First-principles data

Calculations on BaPtPb3 [I4mm] with HSE06 hybrid DFT yield a computed bandgap of 0.00 eV.

With HSE06 hybrid DFT, we obtain for W$_3$Mo$_3$Ru$_2$ [P$\bar{4}$m2] a computed bandgap of 0.00 eV.

With r2SCAN meta-GGA, we obtain for YTiCo$_4$ [F$\bar{4}$3m] a computed bandgap of 0.00 eV.

Calculations on FrYSe$_4$ [P4/nbm] with HSE06 hybrid DFT yield a computed bandgap of 1.26 eV.

With r2SCAN+rVV10, we obtain for C11H19NO [P-1] a computed bandgap of 3.21 eV.

When In0.25Ga0.75N (alloy, wurtzite, P63mc) is measured, the band gap is 2.71 eV (film, spectroscopic ellipsometry). With HSE06 hybrid DFT, we obtain for InGa$_3$N$_4$ [Cm] a computed bandgap of 2.22 eV.

Calculations on Rb2AcYS4 [P2/m] with HSE06 hybrid DFT yield a computed bandgap of 3.45 eV.

Calculations on SrNiCuZn [R3m] with HSE12s yield a computed bandgap of 0.00 eV.